We ran a learned potential, quasi-harmonic to first order, at constant pressure, on a structure that the potential relaxed and DFT didn't on TbNi2Sn2 (P21/m) and found that its heat capacity at constant pressure at 300 K by a learned potential is 121.0 J/(mol K).
When LaRhPtGeSi (P4/nmm) is calculated with r2SCAN, harmonic, at constant volume, the harmonic heat capacity at 298 K by r2SCAN is 117.0 J/(mol K).
When Ruddlesden-Popper Ca₄Mn₃O₁₀ is calculated with r2SCAN+U, harmonic, the vibrational entropy at 298 K by r2SCAN+U is 299 J/(mol K), the lowest phonon among the waves that double the cell (negative if imaginary) by r2SCAN+U is 30 cm⁻¹, the ratio of the lowest phonon gap's upper edge to its lower (1 if there is no gap) by r2SCAN+U is 1, the highest phonon at Γ without the LO shift by r2SCAN+U is 781 cm⁻¹, the most imaginary phonon (negative, or 0 if there is none) by r2SCAN+U is 0 cm⁻¹ and the lowest optical phonon at Γ (negative if imaginary) by r2SCAN+U is 53 cm⁻¹.
When Zn₄Te₃S (P-43m) is calculated with PBEsol, the mean linear thermal expansion coefficient at 300 K is 8.200 10⁻⁶/K, the mean Grüneisen parameter at 300 K is 0.890, the heat capacity at constant pressure at 300 K is 191.28 J/(mol K) and the entropy at 298.15 K is 306.56 J/(mol K).
We ran a learned potential, harmonic, on a structure that the potential relaxed and DFT didn't on PbMn₂O₃(CO₃) (P1) and found that its ratio of the lowest phonon gap's upper edge to its lower (1 if there is no gap) by a learned potential is 1.02, its zero-point energy by a learned potential is 80.9 meV per atom and its vibrational entropy at 298 K by a learned potential is 213 J/(mol K).
We ran PET-OMAD-S (machine-learned potential) on Heusler HfPd2Al (Fm-3m) (at 8 GPa) and found that its lowest optical phonon at the zone centre (negative if imaginary) is 99.86 cm⁻¹, its mean linear thermal expansion coefficient at 300 K is 10.12 10⁻⁶/K, its mean Grüneisen parameter at 300 K is 2.302, its heat capacity at constant pressure at 300 K is 96.60 J/(mol K) and its entropy at 298.15 K is 152.88 J/(mol K). In experiments on HfPd2Al (cubic Heusler, Fm-3m) at ambient pressure, the linear thermal expansion coefficient is 14 10⁻⁶/K (293 to 723 K, high-temperature powder x-ray diffraction).
When CuAu-type InGaP₂ is calculated with PBEsol, the mean linear thermal expansion coefficient at 300 K is 4.867 10⁻⁶/K, the mean Grüneisen parameter at 300 K is 0.666, the heat capacity at constant pressure at 300 K is 89.32 J/(mol K) and the entropy at 298.15 K is 117.56 J/(mol K).
We ran PET-OMAD-S (machine-learned potential) on hcp Mg (P6₃/mmc) and found that its lowest optical phonon at the zone centre (negative if imaginary) is 127.1 cm⁻¹, its mean linear thermal expansion coefficient at 300 K is 27.08 10⁻⁶/K, its thermal expansion coefficient across the c axis at 300 K is 27.73 10⁻⁶/K, its thermal expansion coefficient along the c axis at 300 K is 25.78 10⁻⁶/K, its mean Grüneisen parameter at 300 K is 1.657 and its heat capacity at constant pressure at 300 K is 24.44 J/(mol K). Experimentally, it has a linear thermal expansion coefficient of 26 10⁻⁶/K (hexagonal), a linear thermal expansion coefficient of 27 10⁻⁶/K (hexagonal, in the basal plane, 298 K), a linear thermal expansion coefficient of 26 10⁻⁶/K (along c, 293 K), a Grüneisen parameter of 1.51 (expansion) and a heat capacity of 24.91 J/(mol K) (hcp, 293 K).
When BaPtAs (P-6m2) is calculated with a learned potential, harmonic, at constant volume, on a structure that the potential relaxed and DFT didn't, the harmonic heat capacity at 298 K by a learned potential is 72.9 J/(mol K).
When Cs₂RbI₃ (C2/m) is calculated with a learned potential, harmonic, on a structure that the potential relaxed and DFT didn't, the ratio of the lowest phonon gap's upper edge to its lower (1 if there is no gap) by a learned potential is 1, the zero-point energy by a learned potential is 10.3 meV per atom and the vibrational entropy at 298 K by a learned potential is 359.4 J/(mol K).
When rock-salt PbTe (Fm-3m) is calculated with PBE, the mean linear thermal expansion coefficient at 300 K is 25.25 10⁻⁶/K, the mean Grüneisen parameter at 300 K is 2.611, the heat capacity at constant pressure at 300 K is 52.38 J/(mol K) and the entropy at 298.15 K is 112.90 J/(mol K). In experiments on PbTe (Fm-3m), the linear thermal expansion coefficient is 19.8 10⁻⁶/K (cubic, 300 K), the Grüneisen parameter is 2.03 (rocksalt, temperature-independent value, diffraction), the heat capacity is 50.5 J/(mol K) (298 K) and the standard entropy is 110 J/(mol K) (298 K).
When Li₃PS₄ (I-42m) is calculated with r2SCAN, harmonic, the ratio of the lowest phonon gap's upper edge to its lower (1 if there is no gap) by r2SCAN is 1.08, the zero-point energy by r2SCAN is 54.1 meV per atom and the vibrational entropy at 298 K by r2SCAN is 186.4 J/(mol K).
When cubic BaF₂ is calculated with PBEsol, the lowest optical phonon at the zone centre (negative if imaginary) is 182.0 cm⁻¹, the mean linear thermal expansion coefficient at 300 K is 18.13 10⁻⁶/K, the mean Grüneisen parameter at 300 K is 1.698, the heat capacity at constant pressure at 300 K is 71.67 J/(mol K) and the entropy at 298.15 K is 95.46 J/(mol K). In the lab, it shows a Grüneisen parameter of 1.61 (from thermal expansion, bulk modulus and specific heat, thermoelastic data), a heat capacity of 71.1 J/(mol K) (300.7 K) and a standard entropy of 23.03 cal/(mol K) (298 K).
When Y₂ScInN₄ (P4mm) is calculated with PBEsol, the entropy at 298.15 K is 171.84 J/(mol K).
When YRu₂Si₂ (Fmmm) is calculated with PBEsol, the mean linear thermal expansion coefficient at 300 K is 6.513 10⁻⁶/K, the mean Grüneisen parameter at 300 K is 1.410, the heat capacity at constant pressure at 300 K is 112.10 J/(mol K) and the entropy at 298.15 K is 130.05 J/(mol K).
We ran r2SCAN, harmonic, at constant volume on TiRh₈Cu₃Sn₄ (Pm-3m) (element: Sn) and found that its harmonic heat capacity at 298 K by r2SCAN is 379 J/(mol K).
When CsLuCd₂Te₄ (P3m1) is calculated with PBEsol, harmonic, the ratio of the lowest phonon gap's upper edge to its lower (1 if there is no gap) by PBEsol is 1, the zero-point energy by PBEsol is 16.8 meV per atom, the vibrational entropy at 298 K by PBEsol is 396.0 J/(mol K) and the harmonic heat capacity at 298 K by PBEsol is 196.0 J/(mol K).
We ran PBEsol on 2H-Ag (hexagonal close-packed starting structure) and found that its lowest optical phonon at the zone centre (negative if imaginary) is 72.69 cm⁻¹, its mean linear thermal expansion coefficient at 300 K is 17.14 10⁻⁶/K, its thermal expansion coefficient across the c axis at 300 K is 17.79 10⁻⁶/K, its thermal expansion coefficient along the c axis at 300 K is 15.84 10⁻⁶/K, its mean Grüneisen parameter at 300 K is 2.466 and its heat capacity at constant pressure at 300 K is 25.39 J/(mol K). Experiment gives Ag (Fm-3m) a linear thermal expansion coefficient of 19.1 10⁻⁶/K (99.95 wt% min purity), a linear thermal expansion coefficient of 19 10⁻⁶/K (298 K) and a Grüneisen parameter of 2.38. Experiment gives Ag (cubic, Fm-3m) a linear thermal expansion coefficient of 20 10⁻⁶/K (298 K). Experiment gives Ag (fcc, Fm-3m) a heat capacity of 25.3 J/(mol K) (293 K).
When Co3OsAl4 (Im-3m) is calculated with PBEsol, the mean linear thermal expansion coefficient at 300 K is 8.347 10⁻⁶/K, the mean Grüneisen parameter at 300 K is 1.710, the heat capacity at constant pressure at 300 K is 177.52 J/(mol K) and the entropy at 298.15 K is 183.76 J/(mol K).
When Os (P6₃/mmc) is calculated with PBE, the entropy at 298.15 K is 32.91 J/(mol K). In the lab, it shows a standard entropy of 32.6 J/(mol K) (298.15 K).
We ran PET-MAD corrected by r2SCAN, by thermodynamic integration on Sr₂SnO₄ (P4₂/ncm) and found that its heat of fusion by a potential corrected by DFT is 170.8 kJ/mol, its change of volume on melting by a potential corrected by DFT is 16.7 % and its melting point is 2180 K.
We ran PBEsol on InBAs₂ (P-4m2) and found that its lowest optical phonon at the zone centre (negative if imaginary) is 69.05 cm⁻¹, its mean linear thermal expansion coefficient at 300 K is 5.571 10⁻⁶/K, its mean Grüneisen parameter at 300 K is 0.759, its heat capacity at constant pressure at 300 K is 87.64 J/(mol K) and its entropy at 298.15 K is 117.00 J/(mol K).
We ran r2SCAN, harmonic on NdTiNbO₆ (P2₁/c) and found that its ratio of the lowest phonon gap's upper edge to its lower (1 if there is no gap) by r2SCAN is 1.03, its zero-point energy by r2SCAN is 67.8 meV per atom and its vibrational entropy at 298 K by r2SCAN is 165.6 J/(mol K).
We ran PET-OMAD-S (machine-learned potential) on Ga₂AlAs₃ (I-4m2) and found that its lowest optical phonon at the zone centre (negative if imaginary) is 69.83 cm⁻¹, its mean linear thermal expansion coefficient at 300 K is 5.448 10⁻⁶/K, its mean Grüneisen parameter at 300 K is 0.632, its heat capacity at constant pressure at 300 K is 138.18 J/(mol K) and its entropy at 298.15 K is 192.00 J/(mol K).
We ran PBEsol on TaHfC₂ (P4/mmm) and found that its lowest optical phonon at the zone centre (negative if imaginary) is 163.0 cm⁻¹, its mean linear thermal expansion coefficient at 300 K is 5.382 10⁻⁶/K, its thermal expansion coefficient across the c axis at 300 K is 5.561 10⁻⁶/K, its thermal expansion coefficient along the c axis at 300 K is 5.026 10⁻⁶/K, its mean Grüneisen parameter at 300 K is 1.808 and its heat capacity at constant pressure at 300 K is 75.12 J/(mol K). As measured, TaHfC2 (alloy, Fm-3m) has a linear thermal expansion coefficient of 7.41 10⁻⁶/K (95.7% dense, 298 to 2273 K).
When AgV₃S₆ (P31m) (double counting: fixed, kelvin: 600) is calculated with PBEsol+DMFT at 600 K with a fixed double counting, the magnetic ions' share of the states at the poorer edge of the gap by DMFT, taken as 0 if there is no gap or a wide band sets it is 0.0 % and the electronic heat capacity coefficient by DMFT is 81 mJ/(mol K²).
When V₃Ni₁₂Rh₈B₆ (Fm-3m) is calculated with PBEsol, quasi-harmonic to first order, at constant pressure, with the electrons' part, if any, the heat capacity at constant pressure at 300 K by PBEsol is 647 J/(mol K).
We ran r2SCAN+rVV10, harmonic, at constant volume on Ta₂BSe₂ (P-3m1) and found that its harmonic heat capacity at 298 K by r2SCAN is 106.5 J/(mol K).
When rutile MgF₂ (P4₂/mnm) is calculated with PBEsol, harmonic, the ratio of the lowest phonon gap's upper edge to its lower (1 if there is no gap) by PBEsol is 1, the zero-point energy by PBEsol is 58.4 meV per atom, the vibrational entropy at 298 K by PBEsol is 58.5 J/(mol K) and the harmonic heat capacity at 298 K by PBEsol is 60.9 J/(mol K). Experiment gives it a standard entropy of 13.68 cal/(mol K) (single crystal, 298.15 K, adiabatic calorimetry) and a heat capacity of 63.77 J/(mol K) (tetragonal, single crystal).
When LaCu3Ru4O12 (Im-3) (double counting: following, kelvin: 600) is calculated with PBEsol+DMFT at 600 K, the magnetic ions' share of the states at the poorer edge of the gap by DMFT, taken as 0 if there is no gap or a wide band sets it is 0.0 % and the electronic heat capacity coefficient by DMFT is 390 mJ/(mol K²). Experiment gives LaCu3Ru4O12 (Im-3) a Sommerfeld coefficient of 137.6 mJ/(mol K²) (at a low temperature, from the specific heat, on a polycrystal).
We ran r2SCAN+rVV10, harmonic on Y₃Bi₅Se₁₂ (R3m) and found that its ratio of the lowest phonon gap's upper edge to its lower (1 if there is no gap) by r2SCAN is 1, its zero-point energy by r2SCAN is 21.7 meV per atom, its vibrational entropy at 298 K by r2SCAN is 850 J/(mol K) and its harmonic heat capacity at 298 K by r2SCAN is 484 J/(mol K).
When CaNi₃Al₂ (P6/mmm) (element: Ca) is calculated with PET-MAD, harmonic (on a structure that the potential relaxed and DFT didn't), the ratio of the lowest phonon gap's upper edge to its lower (1 if there is no gap) by a learned potential is 1.08, the zero-point energy by a learned potential is 39.4 meV per atom, the vibrational entropy at 298 K by a learned potential is 166.2 J/(mol K), the harmonic heat capacity at 298 K by a learned potential is 135.6 J/(mol K), the mean frequency of Ca's vibrations by a learned potential is 185 cm⁻¹ and the root-mean-square displacement of Ca along one axis at 298 K by a learned potential is 0.093 Å.